Calculated properties

- Tl₃Ac₂PuS₆ (C2/m, no. 12): r2SCAN+rVV10 net moment 0.00 μB per atom
- Zr₂SiN (P6₃/mmc, no. 194): r²SCAN net moment 0.00 μB per atom
- PbFCl-type cerium(III) oxychloride, (100) face, 6.0 Å film: GGA-PBEsol net moment 0.33 μB per atom
- L12 CrPt₃ (Pm3̄m, no. 221), +2.25% biaxial strain in the (110) plane, other dimensions held: HSE net moment 0.70 μB per atom [measured: CrPt3 (Pm-3m): net moment 0.63 μB/atom (from the magnetisation, on an annealed alloy)]
- La₄Te₃ (C2/m, no. 12): r2SCAN+rVV10 net moment 0.00 μB per atom
- KV4O10 (Cmcm): B3LYP net moment 0.07 μB per atom
- KCu₃Se₂ (P3̄m1, no. 164): r2SCAN+rVV10 net moment 0.00 μB per atom
- TiV3S5Te3 (P3m1): HSE06+D3(BJ) net moment 0.27 μB per atom